r²SCAN run on trigonal Zr₄As₅ in P-3m1, #164 finished: shear modulus G = 43 GPa, Young's modulus E = 113 GPa
r²SCAN run on tetragonal SrY₂S₂F₄ in I4/mmm, #139 finished: shear modulus G = 56 GPa, Young's modulus E = 141 GPa
r2SCAN+rVV10 run on triclinic K₃SbO in P-1, #2 finished: shear modulus G = 9 GPa, Young's modulus E = 23 GPa
r2SCAN+U+rVV10 run on triclinic InSnVF₆ in P1, #1 finished: shear modulus G = 12.1 GPa, Young's modulus E = 31.5 GPa, Poisson's ratio ν = 0.30, density = 4.69 g/cm^3, bulk modulus B = 22.2 GPa, universal anisotropy index A^U = 2.2
r²SCAN run on K2Si2B6O in R-3m finished: shear modulus G = 75.6 GPa, Young's modulus E = 185 GPa
r2SCAN+U run on monoclinic Cu₃ScGa₂O₆ in C2/m, #12 finished: shear modulus G = 55 GPa, Young's modulus E = 148 GPa
r²SCAN run on tetragonal LaAlGe in I4₁md, #109 finished: shear modulus G = 52 GPa, Young's modulus E = 127 GPa
r²SCAN run on tetragonal TbRu₂Ge₂ in I4/mmm, #139 finished: shear modulus G = 67.0 GPa, Young's modulus E = 175 GPa, Poisson's ratio ν = 0.30, density = 9.53 g/cm^3, bulk modulus B = 148 GPa, universal anisotropy index A^U = 0.16
r²SCAN run on tetragonal Ni₈Al in I4/mmm, #139 finished: shear modulus G = 101 GPa, Young's modulus E = 262 GPa, Poisson's ratio ν = 0.29, density = 8.56 g/cm^3, bulk modulus B = 211 GPa, universal anisotropy index A^U = 1.1
r²SCAN run on TiV2W2 in P21/m finished: shear modulus G = 66.4 GPa, Young's modulus E = 179 GPa, Poisson's ratio ν = 0.34, density = 11.5 g/cm^3, bulk modulus B = 191 GPa, universal anisotropy index A^U = 0.38
r²SCAN run on face-centered cubic Co finished: shear modulus G = 108 GPa, Young's modulus E = 276 GPa, Poisson's ratio ν = 0.28, density = 9.03 g/cm^3, bulk modulus B = 213 GPa, universal anisotropy index A^U = 1.6 [expt.: Young's modulus = 199.7 GPa (β (fcc), 298 K), Poisson's ratio = 0.337 (β (fcc), 298 K), density = 8.8 g/cm³ (fcc, 298 K), bulk modulus = 182 GPa (300 K); Co (P63/mmc): shear modulus = 76.532 GPa]
r²SCAN run on trirutile-type NiTa₂O₆ finished: shear modulus G = 95 GPa, Young's modulus E = 247 GPa